{"compound": "hexagonal AuCdLa", "space_group": "P-62m, No. 189", "method": "r²SCAN", "atomic volume [A^3/atom]": 25.2, "experiment": "volume = 24.74 Å³/atom (diffraction)"}
{"compound": "RbNiCrF6", "space_group": "F-43m", "method": "PBE", "atomic volume [A^3/atom]": 14.2}
{"compound": "rhombohedral CN2Ta3", "space_group": "R32, No. 155", "method": "LAK", "atomic volume [A^3/atom]": 11.3}
{"compound": "triclinic GeLi2O3", "space_group": "P-1, No. 2", "method": "r²SCAN", "atomic volume [A^3/atom]": 10.9, "experiment": "GeLi2O3 (Cmc21): volume = 10.66 Å³/atom (diffraction)"}
{"compound": "modified-fluorite O2Ru", "method": "r²SCAN", "atomic volume [A^3/atom]": 9.5, "experiment": "O2Ru (P42/mnm): volume = 10.45 Å³/atom (diffraction)"}
{"compound": "B2 ScAg", "space_group": "Pm-3m", "method": "LDA", "atomic volume [A^3/atom]": 18.5, "experiment": "volume = 19.86 Å³/atom (diffraction)"}
{"compound": "delafossite ScCuO2", "space_group": "R-3m", "system": "at 2.5 GPa", "method": "PET-OMAD-S+D3(BJ) (machine-learned potential)", "atomic volume [A^3/atom]": 12.1, "experiment": "ScCuO2 (R-3m) at ambient pressure: volume = 12.75 Å³/atom (diffraction)"}
{"compound": "cubic CEuRh3", "space_group": "Pm-3m, No. 221", "method": "r²SCAN", "atomic volume [A^3/atom]": 14.7}
{"compound": "orthorhombic BrF5Rb2Si", "space_group": "Pnma, No. 62", "method": "r²SCAN+rVV10", "atomic volume [A^3/atom]": 18.7}
{"compound": "hexagonal NaNbSe2", "space_group": "P63/mmc, No. 194", "method": "PBE", "atomic volume [A^3/atom]": 20.8, "experiment": "volume = 20.10 Å³/atom (diffraction)"}
{"compound": "rock salt LuN", "method": "r²SCAN+rVV10", "atomic volume [A^3/atom]": 13.2, "experiment": "volume = 13.53 Å³/atom (diffraction)"}
{"compound": "hexagonal BaCs4Na12", "space_group": "P-6m2, No. 187", "method": "r²SCAN", "atomic volume [A^3/atom]": 54.9}
{"compound": "trigonal AlBaGeH", "space_group": "P3m1, No. 156", "system": "at 2 GPa", "method": "PBEsol", "atomic volume [A^3/atom]": 19.9, "experiment": "AlBaGeH (P3m1) at ambient pressure: volume = 21.32 Å³/atom (300 K, diffraction)"}
{"compound": "cubic Li3Sb", "space_group": "Fm-3m, No. 225", "system": "+0.8% [110] uniaxial strain", "method": "PBEsol", "atomic volume [A^3/atom]": 17.1, "experiment": "unstrained Li3Sb (Fm-3m): volume = 17.75 Å³/atom (diffraction)"}
{"compound": "AgIn2S3Cl", "space_group": "Imm2", "method": "r²SCAN", "atomic volume [A^3/atom]": 23.4}
{"compound": "cubic Ba2ISb", "space_group": "Fm-3m, No. 225", "method": "HSEsol", "atomic volume [A^3/atom]": 37.2}
{"compound": "anti-La2O3-type Mg3Sb2", "system": "-2% [11-20] uniaxial strain", "method": "PBEsol", "atomic volume [A^3/atom]": 25.6, "experiment": "unstrained Mg3Sb2 (P-3m1): volume = 26.18 Å³/atom (diffraction)"}
{"compound": "triclinic BaGe2NaO7Sc", "space_group": "P-1, No. 2", "method": "r²SCAN", "atomic volume [A^3/atom]": 14.3}
{"compound": "tetragonal Li6SbSi", "space_group": "P4/mmm, No. 123", "method": "r²SCAN", "atomic volume [A^3/atom]": 16.0}
{"compound": "orthorhombic H7NaV2", "space_group": "Cmcm, No. 63", "method": "PBE", "atomic volume [A^3/atom]": 6.9}
{"compound": "rhombohedral As3Hf2KO12", "space_group": "R-3c, No. 167", "method": "r²SCAN+rVV10", "atomic volume [A^3/atom]": 16.0}
{"compound": "monoclinic RbSb2Te4Tl", "space_group": "C2, No. 5", "method": "r²SCAN+rVV10", "atomic volume [A^3/atom]": 39.2}
{"compound": "rhombohedral Bi2Cu3S5", "space_group": "R-3m, No. 166", "method": "r²SCAN", "atomic volume [A^3/atom]": 21.3}
{"compound": "rhombohedral PbS2Sn", "space_group": "R-3m, No. 166", "method": "r²SCAN", "atomic volume [A^3/atom]": 25.6}